- MoP2 (molybdenum diphosphide) (Cmc21): PBEsol+DMFT Sommerfeld coefficient γ 1.425 mJ/(mol K²)
- SrMn2P2 (Fmmm): PBEsol+DMFT Sommerfeld coefficient γ 46.065 mJ/(mol K²)
- CoNi5 (P-62m), at the lattice parameters of CoPd5: PBEsol+DMFT Sommerfeld coefficient γ 355.86 mJ/(mol K²)
- YMoSn (P4/nmm): PBEsol+DMFT Sommerfeld coefficient γ 7.395 mJ/(mol K²)
- SrPd2SnAs (Fmm2): PBEsol+DMFT Sommerfeld coefficient γ 4.270 mJ/(mol K²)
- WCo3 (R-3m): PBEsol+DMFT Sommerfeld coefficient γ 16.628 mJ/(mol K²)
- Co3PtCu2 (Amm2): PBEsol+DMFT Sommerfeld coefficient γ 152.58 mJ/(mol K²)
- A15 niobium-germanium (Nb3Ge) (Pm-3n): PBEsol+DMFT Sommerfeld coefficient γ 18.660 mJ/(mol K²); vs measured: Sommerfeld coefficient = 30 mJ/(mol K²) (A15)
- TiZnIn2 (P4/mmm): PBEsol+DMFT Sommerfeld coefficient γ 3.808 mJ/(mol K²)
- 1T-nickel ditelluride (NiTe2) (P-3m1): PBEsol+DMFT Sommerfeld coefficient γ 4.398 mJ/(mol K²); vs measured: Sommerfeld coefficient = 5.7 mJ/(mol K²) (at low temperatures, from the heat capacity, on a single crystal)
- Mo2CoRh5 (Amm2): PBEsol+DMFT Sommerfeld coefficient γ 23.592 mJ/(mol K²)
- α-molybdenum monoboride (MoB): PBEsol+DMFT Sommerfeld coefficient γ 1.632 mJ/(mol K²); vs measured: MoB (phase not stated): Sommerfeld coefficient = 2.32 mJ/(mol K²)
- Ni3AgSn2Sb (010) (Cm), slab thickness = 6.2 Å: PBEsol+DMFT Sommerfeld coefficient γ 9.695 mJ/(mol K²)
- W3VS8 (P-6m2): PBEsol+DMFT Sommerfeld coefficient γ 11.71 mJ/(mol K²)
- WVSSe2Te (P3m1), at the lattice parameters of WMoSSe2Te: PBEsol+DMFT Sommerfeld coefficient γ 17.580 mJ/(mol K²)
- NiCu6 (R-3): PBEsol+DMFT Sommerfeld coefficient γ 7.826 mJ/(mol K²)